DFT results

r²SCAN run on monoclinic Hf2TiNi2Pd2As4 [Pm, no. 6] finished: modulus of rigidity (G) = 65.7 GPa, elastic modulus = 171 GPa, Poisson coefficient = 0.30, ρ = 9.52 g/cc, bulk modulus B = 142 GPa, A_U = 0.11
r2SCAN+rVV10 run on RbYSeS [P63mc] finished: formation energy per atom = -2.1 eV atom⁻¹
HSE run on orthorhombic SrTe3S6 [Cmc2_1, no. 36] finished: computed E_g = 1.1 eV
HSE run on SnGeTe4 [P-42c] (remark: doubtful: it includes the strain energy of another functional's geometry) finished: formation energy per atom = -0.1 eV atom⁻¹
GGA-PBEsol run on orthorhombic CuSbSe [Pmn2_1, no. 31], (100) facet, 5.7 Å thick film finished: DOS within ~0.2 eV of E_F = 0.212 states/eV per atom
r2SCAN+rVV10 run on tetragonal KGdTe4 [P4/nbm, no. 125] finished: atomic volume = 34 Å3/atom [measured: volume = 33.85 Å³/atom (diffraction)]
AM05 run on Fe6GaAl [P4/mmm] finished: DOS within ~0.2 eV of E_F = 0.559 states/eV per atom, spin polarization near E_F = -17.93 %, largest single-site spin moment (m_max) = 2.297 μB
SevenNet-0 (machine-learned potential) run on monoclinic ordered HfSi0.75Ge0.25 [Pm, no. 6], fixed Pt4Si3Ge cell finished: wavenumber of the lowest-lying optical phonon at the Brillouin zone centre (negative if imaginary) = 51.64 cm⁻¹
r2SCAN+rVV10 run on BaPtBr4 [I-4m2] finished: mean Bader charge on barium atoms = 1.57 e, mean Bader charge on platinum atoms = 0.31 e, mean Bader charge on bromine atoms = -0.47 e
r2SCAN+rVV10 run on monoclinic BiAlSe2 [C2/c, no. 15] finished: imaginary part of the dielectric constant due to interband transitions at 3 eV = 10, imaginary part of the dielectric constant due to interband transitions at 5 eV = 6.3
Boltzmann equation in r2SCAN, with Si's mass set to 72.6 run on ZnSiN2 [I-42d], temperature: 300, mass of: Si, mass: 72.6 finished: share of κ_lat due to interband phonon tunnelling at room temperature (r2SCAN, Boltzmann equation, mass substitution on one element) = 0.36 %, 4-phonon to total scattering rate ratio τ_4ph⁻¹/τ_tot⁻¹ for heat-carrying modes with one element's mass rescaled (phonon BTE, r2SCAN, 300 K) = 3.1 %, Λ_50 at room temperature (phonon BTE, r2SCAN, mass of one element changed) = 323.8 nm, lattice thermal conductivity along the a axis at room temperature from the Boltzmann transport equation in r2SCAN with the atomic mass of one element changed = 60.38 W/(m·K), phonon thermal conductivity along the b axis at room temperature from r²SCAN Boltzmann transport calculations with the mass of one atomic species modified = 60.38 W/(m·K), c-axis lattice thermal conductivity at room temperature from the Boltzmann transport equation in r2SCAN with the atomic mass of one element altered = 70.07 W/(m·K)
LDA run on orthorhombic ordered Ba0.75Ca0.25Te [Cmmm, no. 65], +2% (001) biaxial strain, out-of-plane dimension fixed finished: strain energy per atom = 7.442 meV per atom, mean in-plane stress σ_∥ (positive = tensile) = 1.582 GPa
GGA-PBEsol run on tetragonal MnFePd [I4mm, no. 107] (remark: not the ground state; doubtful: the cells may be in different spin or electronic states, so their differences needn't come from the stated change) finished: wavenumber of the lowest-lying optical phonon at the Brillouin zone centre (negative if imaginary) = 137.7 cm⁻¹
r²SCAN run on La6CoHg2 [Amm2] finished: formation energy per atom = -0.3 eV atom⁻¹
HSE run on Tm2Cu(SO4)2(TeO3)2 [P-1] (remark: 4f moments left out) finished: maximum absolute local magnetic moment on Cu (atomic-sphere integration) = 0.76 μB
PET-OMAD-S (machine-learned potential) run on monoclinic ordered Zn0.5Cd0.25Hg0.25S0.75Se0.25 [Pm, no. 6], under biaxial strain of -2.4% in the (001) plane (remark: without LO-TO splitting) finished: highest optical phonon frequency at Γ = 326 cm⁻¹
r²SCAN run on cubic YScCuZn [F-43m, no. 216] finished: C11 = 112 GPa, C12 = 59.9 GPa, C44 = 39.2 GPa
HSE run on Mg2Al2O5 [Ima2] finished: computed E_g = 5.0 eV
r²SCAN run on monoclinic RhPd2Pt6 [C2/m, no. 12] finished: 450 nm reflectance = 75 %, 550 nm reflectance = 79 %, 633 nm reflectance = 82 %, 650 nm reflectance = 83 %
HSE06, as a correction to r2SCAN+rVV10 run on monoclinic HgAu2GeSe3S [Cm, no. 8], (010) facet finished: surface ionization energy I from DFT-HSE06 = 5.99 eV, EA (HSE06, most stable surface) = 5.08 eV
r²SCAN run on m-ZrO2, Ca_{Zr}–Cl_{O} pair (remark: the host may rearrange around Ca_Zr–Cl_O(+1); the host may rearrange around Ca_Zr(0)) finished: association energy (Ca_{Zr}⁰ + Cl_{O}⁺ → (Ca_{Zr}–Cl_{O})⁺, > 0 is attractive) = 0.91 eV
r²SCAN run on Nb2Ga [P42/mnm] finished: Nb 4d electron count per atom (filled states) = 4.2, centre of gravity of the occupied Nb 4d states with respect to the Fermi energy = -1.98 eV, Ga 4s electron count per atom (filled states) = 1.0, centre of gravity of the occupied Ga 4s states with respect to the Fermi energy = -7.15 eV, Ga 4p electron count per atom (filled states) = 2.3, centre of gravity of the occupied Ga 4p states with respect to the Fermi energy = -3.11 eV
r2SCAN+rVV10 run on I41/a SrAu2O4(110) on P-4m2 AlInP2(100) [zincblende (110)] finished: work of separation = 2.61 J/m2, shortest nearest-neighbor distance across the interface = 1.56 Å, interfacial dipole shift = 0.286 eV
r²SCAN run on C-type Gd2O3 finished: incompressibility = 141 GPa [measured: bulk modulus = 134 GPa (C-type cubic, B0' fixed at 4)]
r²SCAN run on tetragonal BePdO2 [P4_2/mmc, no. 131] finished: incompressibility = 203 GPa
r²SCAN run on La2MgGeO6 [R-3] finished: % change in a per 1% change in cell volume = 0.33, relative change in cell parameter c (%) for a relative volume change of 1% = 0.33
r2SCAN+U run on triclinic BiCoO(AsO4) [P-1, no. 2] finished: lowest formation energy of an A_B + B_A antisite defect pair = 1.40 eV
RPA@r2SCAN run on hexagonal WAs2 [P-6m2, no. 187] finished: formation energy per atom = 0.0 eV atom⁻¹
r²SCAN run on tetragonal ordered YPt2Sn0.5Ge1.5 [P-4m2, no. 115] finished: mean Bader basin volume V_Bader of Y = 15.7 Å³, mean Bader basin volume V_Bader of Pt = 23.3 Å³, mean Bader basin volume V_Bader of Sn = 18.5 Å³, mean Bader basin volume V_Bader of Ge = 15.9 Å³
r2SCAN+U run on Ba2MnNbO6 [C2/c] finished: Ba 5p electron count per atom (filled states) = 5.9, barycentre of the filled part of the Ba 5p band referenced to the valence band edge E_v = -11.07 eV, Mn 3d electron count per atom (filled states) = 4.9, barycentre of the filled part of the Mn 3d band referenced to the valence band edge E_v = -3.76 eV, Nb 4d electron count per atom (filled states) = 2.6, barycentre of the filled part of the Nb 4d band referenced to the valence band edge E_v = -4.26 eV
r2SCAN+rVV10 run on non-crystalline germanium-selenium (19 at.% Ge and 81 at.% Se) (remark: a learned potential made the glass) finished: harmonic heat capacity at 100 K = 0.220 kJ/(kg K), harmonic heat capacity at 150 K = 0.263 kJ/(kg K), harmonic heat capacity at 200 K = 0.285 kJ/(kg K), harmonic heat capacity at 250 K = 0.296 kJ/(kg K), harmonic heat capacity at room temperature = 0.303 kJ/(kg K), harmonic heat capacity at 400 K = 0.311 kJ/(kg K)
r2SCAN+rVV10 run on R-3m PtTe(0001) on Fd-3m Ge(111), fit 2 (remark: this method failed a lab check: work of separation) finished: work of separation = 0.991 J/m2